First-principles data

Cs4 H10 Mg3 (Cmce, #64), H(i) defect by r2SCAN with HSE06 band edges -> ZPL energy for hole capture by the -1 charge state 2.52 eV, Franck–Condon shift for hole capture at charge -1 1.49 eV, Eem (radiative h⁺ capture, initial charge -1) 1.03 eV, free-to-bound emission linewidth at 300 K (hole capture in charge state -1) 0.72 eV
Ca2 F7 Sr1 (Cm, #8) by r2SCAN + SOC -> magneto-crystalline anisotropy energy density K_MCA 0.022 MJ/m³, anisotropy energy E_ani 0.019 meV per magnetic atom, spin magnetisation 0.09 T
L12 TiCo3 (Pm-3m) by MEAM (force field) -> frequency of the lowest Γ-point optical mode (negative values denote imaginary frequencies) 173.6 cm-1
Al3 Ir1 Mg3 Si2 (P-62m, #189) by DFT-r2SCAN -> DOS(EF) (with SOC) 0.40 per eV per atom, spin-orbit-corrected cohesive energy E_coh 3.88 eV per atom
Ba4 P4 Si1 (P-43n, #218), at T = 300 K by r2SCAN+rVV10 -> size of cubic forces relative to harmonic forces in per cent for classical thermal motion 20, Γ_4ph as a percentage of Γ_total for heat-carrying phonons 5, tunnelling contribution as a percentage of thermal conductivity 13
Mo1 N4 W1 (P63/mmc, #194) by DFT-r2SCAN -> crystal density 9.75 g/cm3, cohesive energy Ec 5.67 eV per atom, DOS at the Fermi level 0.13 per eV per atom
Ba2 F10 Mg3 (C2/m, #12), Li(Mg) defect, site multiplicity 4, Wyckoff letter i, coordinates 0.32, 0, 0.98 by r2SCAN with HSE06 band edges (remark: further charges may be stable) -> ZPL energy for electron capture by the 0 charge state 6.73 eV, relaxation energy for electron capture in charge state 0 2.77 eV, average phonon energy for electron capture in charge state 0 46 meV, lower bound on the HR factor for electron capture at charge 0 59.6, classical barrier for electron capture by multiphonon emission at a center of charge 0 1.42 eV, photoluminescence peak energy for radiative recombination of a conduction-band electron with the defect in charge state 0 3.96 eV
BaMg2Ge2 (I4/mmm) by DFT-r2SCAN -> unsigned quadrupole coupling constant (QCC) of Mg 0.924 MHz, frequency of the uppermost Mg NQR line 0.277 MHz, EFG Vzz (Ge) 12.6 ×10²¹ V/m², Ge quadrupolar asymmetry parameter ηQ 0.00, unsigned quadrupole coupling constant (QCC) of Ge 59.7 MHz, frequency of the uppermost Ge NQR line 9.94 MHz
Cd2 H8 K1 Rb3 (P-3m1, #164) by DFT-r2SCAN -> number of electrons in occupied 4p states per Rb atom 6.0, occupied Rb 4p band centre relative to the VBM -10.32 eV, number of electrons in occupied 3p states per K atom 6.0, occupied K 3p band centre relative to the VBM -12.77 eV, number of electrons in occupied 4d states per Cd atom 10, occupied Cd 4d band centre relative to the VBM -6.67 eV
As3 Pd6 Sr2 (P-62m, #189) by DFT-r2SCAN -> C_abs/V of a small sphere in water (400–700 nm) 18 μm²/μm³, C_abs/V of a small sphere in water (700–1350 nm) 5.4 μm²/μm³
spinel Y2MgS4 (Fd-3m) by DFT-r2SCAN -> average QTAIM charge of Y 2.05 e, average QTAIM charge of Mg 1.69 e, average QTAIM charge of S -1.45 e
zinc-blende CdTe (F-43m) by r2SCAN and r2SCAN+rVV10 (remark: signs depend on the cell's orientation) -> r41 -5.64 pm/V
K3 S6 Sm1 Tm2 (C2/m, #12) by r2SCAN+rVV10 -> electron effective mass mn* (density of states) 1.4 m_e, conduction-band effective DOS at 300 K 4.1e+19 cm^-3, energy distance from the lowest conduction band to the next 0.47 eV, effective hole mass 0.87 m_e, mdh* 1.6 m_e, effective density of states at the valence band edge at 300 K 5.3e+19 cm^-3
C14H8CuN4S2 (C2/c, #15) by DFT-HSE06 -> theoretical bandgap 2.96 eV
As2 La1 O2 Y1 Zn2 (P4mm, #99) by DFT-r2SCAN (remark: signs depend on the cell's orientation) -> linear electrooptic coefficient r33 (ionic term) -1.40 pm/V, linear electrooptic coefficient r13 (ionic term) 0.62 pm/V, linear electrooptic coefficient r51 (ionic term) -0.27 pm/V
lanthanum oxytelluride (I4/mmm, #139) by optB88-vdW -> unit-cell edge length a 4.130 angstrom, cell length c 13.096 angstrom [measured: a = 4.113, c = 13.08 Å (diffraction)]